First-principles data

monoclinic TaSnS4 in P2/m, 2D slab, 2 layers by optB88-vdW → energy of cleavage 0.45 J/m²
anatase TiO2 in I41/amd, at 4.5 GPa by LDA → volume 10.8 Å^3/atom [experiment: TiO2 (I41/amd) at ambient pressure: volume 12.01 Å³/atom (diffraction)]
EuCuSeF in P4/nmm by r2SCAN+rVV10 → highest magnetic moment on any atom 6.72 μB, saturation magnetisation μ_0M_s 1.18 T, min(E_non-FM) − E_FM 0.0 meV per magnetic atom
wurtzite boron nitride, at 3 GPa by GW (G₀W₀@PBE) → theoretical direct gap E_g,dir 10.29 eV [experiment: BN (hexagonal layered, P63/mmc): smallest direct gap 6.36 eV (film, 300 K, photocurrent excitation spectroscopy)]
triclinic K3Na3(NO2)Br5 in P-1 by HSE06 → theoretical minimum direct band gap 4.62 eV
CaSbO2I in I4mm by HSE06 → theoretical minimum direct band gap 2.99 eV
tetragonal mercurous fluoride (HgF) in I4/mmm by r2SCAN → magnetic moment 0.00 μB/atom
baddeleyite-type hafnium oxide, neutral interstitial O (O_i), 24-atom cell by HSE06 → theoretical largest energy gap near the Fermi level 5.668 eV, theoretical energy separation between the highest filled and lowest empty states 5.668 eV [experiment: undoped HfO2 (P21/c): band gap 5.9 eV]
monoclinic ordered Mg0.5Cd0.5Te in Cm by PBEsol → Voigt–Reuss–Hill shear modulus 12.14 GPa, Young's modulus (Voigt–Reuss–Hill average) 32.97 GPa, highest Γ-point phonon frequency of the simulation cell 261.3 cm⁻¹, mixing enthalpy with respect to P63mc CdTe and P63mc MgTe 2.554 meV/atom, VRH Poisson's ratio 0.358, longitudinal sound velocity v_l (polycrystalline) 3.376 km/s
rhombohedral Lu2CBr2 in R-3m by HSE06 → theoretical bandgap 1.60 eV
tetragonal Rb3NiO3 in P4_2nm by r2SCAN → E_f -1.20 eV per atom
tetragonal LiMg5Mn2Se8 in I-4m2 by r2SCAN → theoretical bandgap 0.00 eV